{"formula": "B19 PtMo", "experiment": "a = 4.475, b = 2.729, c = 4.914 Å (on the paper's own axes)", "xc": "HSE", "lattice constant a [Å]": 4.447, "lattice constant b [Å]": 2.710, "lattice constant c [Å]": 4.943}